Computed values

Task: estimate the phonons alone in PBEsol, with the spins held in order, at 300 K result for Heusler Co2MnGe.
Answer: ρph(300 K) 11.04 uOhm cm and electronic mean free path ℓ (300 K, phonon scattering only) 12.7 nm
When it is measured, the resistivity is 48 μΩ cm (L21 Heusler, 295 K, four-point contact).